AmS2Cl2 (C2/m)
functional: r²SCAN+rVV10
maximum local spin magnetic moment μ_spin within a sphere: 5.67 μ_B

VTi3S6 (P-31c)
functional: r2SCAN
maximum local spin magnetic moment μ_spin within a sphere: 1.98 μ_B

AlFe3Ta2 (P6_3/mmc)
functional: r2SCAN
maximum local spin magnetic moment μ_spin within a sphere: 2.16 μ_B
energy change from the most favourable altermagnetic order to the most favourable competing order: -264 meV per magnetic atom

AmAlSrO4 (I4mm)
functional: r2SCAN
maximum local spin magnetic moment μ_spin within a sphere: 5.44 μ_B

PtRh6Cr5 (Immm)
functional: r2SCAN
maximum local spin magnetic moment μ_spin within a sphere: 2.88 μ_B

SnCoMn2 (Imm2)
functional: r2SCAN
maximum local spin magnetic moment μ_spin within a sphere: 3.71 μ_B

La7Ca2 (P-31m)
functional: r2SCAN
maximum local spin magnetic moment μ_spin within a sphere: 0.59 μ_B

In2Pd3Ce (Pnma)
functional: r2SCAN
maximum local spin magnetic moment μ_spin within a sphere: 0.93 μ_B
energy change from the most favourable altermagnetic order to the most favourable competing order: -0.3 meV per magnetic atom

Cu2CeNaF8 (I422)
functional: r²SCAN+U
maximum local spin magnetic moment μ_spin within a sphere: 0.82 μ_B

V7Ti (R-3m)
functional: r2SCAN
maximum local spin magnetic moment μ_spin within a sphere: 1.06 μ_B
energy change from the most favourable altermagnetic order to the most favourable competing order: -16 meV per magnetic atom

RuFeMg2P2 (Ibam)
functional: r2SCAN
maximum local spin magnetic moment μ_spin within a sphere: 1.53 μ_B

MnCsSe2 (C2/c)
functional: r²SCAN+rVV10
maximum local spin magnetic moment μ_spin within a sphere: 3.49 μ_B

K2MnF5·H2O (P2_1/m)
functional: r²SCAN+U
maximum local spin magnetic moment μ_spin within a sphere: 3.27 μ_B
mean spin-splitting energy over the uppermost 1 eV of the occupied bands: 0.001 eV
mean spin-splitting energy over the first 1 eV of the unoccupied bands: 0.00 eV
energy change from the most favourable altermagnetic order to the most favourable competing order: 0.0 meV per magnetic atom

FeMoTa6 (I4/mmm)
functional: r2SCAN
maximum local spin magnetic moment μ_spin within a sphere: 1.64 μ_B

WYO4 (Cmmm)
functional: r²SCAN+U
maximum local spin magnetic moment μ_spin within a sphere: 0.44 μ_B

CuMgZnF6 (P42nm)
functional: r²SCAN+U
maximum local spin magnetic moment μ_spin within a sphere: 0.83 μ_B
energy change from the most favourable altermagnetic order to the most favourable competing order: -1.2 meV per magnetic atom

AuMnSrP (P4/nmm)
functional: r2SCAN
maximum local spin magnetic moment μ_spin within a sphere: 3.60 μ_B

Na6VH8 (Fm-3m)
functional: r2SCAN
maximum local spin magnetic moment μ_spin within a sphere: 1.84 μ_B

LiMnPO4 (Pnma)
functional: r²SCAN+U
maximum local spin magnetic moment μ_spin within a sphere: 4.24 μ_B
energy change from the most favourable altermagnetic order to the most favourable competing order: -1.9 meV per magnetic atom
observed: ordered moment 4.29 μB (olivine, for Mn)

Al3PtZr2 (P6_3/mmc)
functional: r2SCAN
maximum local spin magnetic moment μ_spin within a sphere: 0.30 μ_B
energy change from the most favourable altermagnetic order to the most favourable competing order: -12 meV per magnetic atom

FeNi2GeO6 (P1)
functional: r²SCAN+U
maximum local spin magnetic moment μ_spin within a sphere: 3.91 μ_B

Sn4Co2La3 (C2/m)
functional: r2SCAN
maximum local spin magnetic moment μ_spin within a sphere: 1.71 μ_B

Zr2Fe3Al (R-3m)
functional: r2SCAN
maximum local spin magnetic moment μ_spin within a sphere: 2.42 μ_B

IrCuBaO6 (C2)
functional: r2SCAN
maximum local spin magnetic moment μ_spin within a sphere: 0.56 μ_B

BaVP2O8 (C2/m)
functional: r²SCAN+U
maximum local spin magnetic moment μ_spin within a sphere: 0.80 μ_B

CuPd6Mn (Fm-3m)
functional: r2SCAN
maximum local spin magnetic moment μ_spin within a sphere: 4.20 μ_B

Sc2Ti2BiSb (I4mm)
functional: r2SCAN
maximum local spin magnetic moment μ_spin within a sphere: 1.21 μ_B
energy change from the most favourable altermagnetic order to the most favourable competing order: -85 meV per magnetic atom

Y3Mn2Ge7 (Cmmm)
functional: r2SCAN
maximum local spin magnetic moment μ_spin within a sphere: 2.51 μ_B

RuRhSr2O8 (P1)
functional: r2SCAN
maximum local spin magnetic moment μ_spin within a sphere: 0.84 μ_B

PdIrFe (P4/nmm)
functional: r2SCAN
maximum local spin magnetic moment μ_spin within a sphere: 3.26 μ_B

CrHfAs2 (P-3m1)
functional: r2SCAN
maximum local spin magnetic moment μ_spin within a sphere: 3.03 μ_B

FeCuSe2 (P-42m)
functional: r2SCAN
maximum local spin magnetic moment μ_spin within a sphere: 3.38 μ_B
energy change from the most favourable altermagnetic order to the most favourable competing order: -27 meV per magnetic atom